Values from experiment

- K4Au6S5 (P-62c, 30 atoms per cell, diffraction): volume of the conventional unit cell (experimental) 791.7 Å³
- H6C6NF (Pca21, 56 atoms per cell, 220 K, diffraction): volume of the conventional unit cell (experimental) 527.2 Å³
- Sr2RuO4 (I4/mmm, Z = 2, diffraction): volume of the conventional unit cell (experimental) 189.8 Å³
- Pd2MnGe (L21, Fm-3m, 16 atoms per cell, 298 K): volume of the conventional unit cell (experimental) 235.3 Å³
- UB4 (tetragonal, P4/mbm, Z = 4, X-ray diffraction): volume of the conventional unit cell (experimental) 198.2 Å³
- Bi3Se4 (R-3m, hexagonal axes, 21 atoms per cell): volume of the conventional unit cell (experimental) 655.1 Å³
- TiH2 (Fm-3m, 12 atoms per cell, high-temperature form, above 37 C): volume of the conventional unit cell (experimental) 88.36 Å³
- MgO (rocksalt, Fm-3m, 8 atoms per cell, single crystal, XRD 002 reflection): volume of the conventional unit cell (experimental) 74.83 Å³
- C9H7NaO7 (P-1, 48 atoms per cell, 296 K, diffraction): volume of the conventional unit cell (experimental) 484 Å³
- Ag3SbS3 (P21/c, Z = 4, diffraction): volume of the conventional unit cell (experimental) 601.6 Å³
- Ni2In (NiAs type, P63/mmc, 6 atoms per cell, composition may deviate from nominal): volume of the conventional unit cell (experimental) 77.93 Å³
- EuAl4 (tetragonal BaAl4/ThCr2Si2 type, I4/mmm, Z = 2, 300 K, powder X-ray diffraction): volume of the conventional unit cell (experimental) 216.2 Å³